DFT results

HSE predicts that Sc₃AlO₆ (space group Cmc2₁, No. 36) has a length of lattice vector a of 8.256 Å, a cell length b of 10.39 Å and a lattice parameter c of 5.055 Å.
GGA-PBEsol predicts that Ge6TeSe3S2 (space group P1) (-1% biaxial strain in the (001) plane) has a length of lattice vector a of 6.710 Å, a cell length b of 6.738 Å, a lattice parameter c of 6.860 Å, a D_calc of 5.539 g cm⁻³, an average nearest-neighbor distance ⟨d_NN⟩ of 2.566 Å and a minimum first-shell coordination distance d_min of Ge of 2.471 Å.
GGA-PBEsol gives Co5Al4 (space group I4/mmm) (-3% biaxial strain in the (001) plane) a length of lattice vector a of 7.363 Å, a lattice parameter c of 3.806 Å, a D_calc of 6.479 g cm⁻³, an average nearest-neighbor distance ⟨d_NN⟩ of 2.323 Å, a minimum first-shell coordination distance d_min of Al of 2.255 Å and a maximum first-shell bond length around aluminum of 2.487 Å.
GGA-PBEsol gives FeCoSi (space group Pnma, No. 62) (under 5 GPa pressure) a length of lattice vector a of 4.787 Å, a cell length b of 3.654 Å, a lattice parameter c of 6.944 Å, a D_calc of 7.813 g cm⁻³, an average nearest-neighbor distance ⟨d_NN⟩ of 2.272 Å and a minimum first-shell coordination distance d_min of Si of 2.259 Å. Measurements on FeCoSi (Pnma) find a = 4.942, b = 3.776, c = 7.172 Å (powder, Guinier X-ray diffraction, on the paper's own axes).